DFT results

r2SCAN+rVV10 shifted to the HSE06 gap gives trigonal Ag1 Cl8 Ga2 Na1 (P3̄) a direct absorption edge (α = 1 μm⁻¹) of 5.13 eV, a calculated absorption onset relative to the band gap of 0.64 eV, a direct absorption edge (α = 10 μm⁻¹) of 5.65 eV, an absorption coefficient at 589 nm from direct transitions of 0.00 per μm and a theoretical maximum power conversion efficiency of a 0.5 μm thick solar cell from direct absorption of 0.0 %.

r²SCAN predicts that cubic Ba6 Pd1 Rh1 Sr2 (Fm3̄m) has a Vzz at the Ba nucleus of -6.45 ×10²¹ V/m², a quadrupole asymmetry parameter for barium of 0.00, a magnitude of CQ(Ba) of 36.8 MHz, a highest Ba NQR frequency of 18.4 MHz, a Vzz at the Sr nucleus of 0.00 ×10²¹ V/m² and a Vzz at the Rh nucleus of 0.00 ×10²¹ V/m².

r²SCAN gives Cd3TeO6 (R-3) a bandgap pressure coefficient αP of 39.3 meV/GPa, a calculated derivative of the band gap with respect to ln V of -4.95 eV, a calculated derivative of the smallest direct gap with respect to ln V of -3.79 eV and a bulk modulus under hydrostatic loading of 126 GPa.

Experimentally, ScP (Fm-3m) has a volume of 18.74 Å³/atom (diffraction). r²SCAN predicts that rock-salt ScP has an average volume per atom of 18.8 Å3/atom.

GGA-PBEsol predicts that tetragonal As1 Li1 N2 (I4̄2d) has a static k value of 9.6.

r2SCAN+SOC gives Y3Rh4In7 (P-1) a N(E) within ~0.4 eV of EF of 0.531 states/eV per atom.

r2SCAN+rVV10 with HSE06 band edges predicts that the rock salt-type magnesium oxide (110)/nickel monoaluminide (110) interface has a barrier height ΦBn of 2.70 eV.

r2SCAN+rVV10 gives tetragonal Ba2 Bi1 (I4/mmm) a plasma frequency ωp of 1.86 eV, a root-mean-square Fermi velocity of 3.67 ×10⁵ m/s, a ρλ of 54.6 ×10⁻¹⁶ Ω m², a smallest intraband plasma frequency of 0.52 eV, a max. plasma freq. of 2.25 eV and a figure of merit ρλ along the optimal transport axis of 37.6 ×10⁻¹⁶ Ω m².

r2SCAN+rVV10 gives orthorhombic C₁₀H₁₀Cl₆N₂Os (Ibam) an absolute local spin moment on Os including SOC of 1.10 μB.

WC predicts that rhombohedral Ag2 Au1 Cd1 Sc4 (R3̄m) has a calculated electronic band gap of 0.00 eV.

r²SCAN predicts that CaZn3Al2 (Cmcm) has a modulus of rigidity (G) of 30.9 GPa, a modulus of elasticity of 80.0 GPa, a Poisson's ratio σ of 0.30, a density ρ of 4.35 g/cm³, a bulk modulus under hydrostatic loading of 65.2 GPa and a universal anisotropic index of 1.3.

r²SCAN predicts that tetragonal Ag1 Al4 Ba2 Ga3 (P4̄m2) has a bulk resistivity times mean free path along the axis where the product is largest of 49.6 ×10⁻¹⁶ Ω m².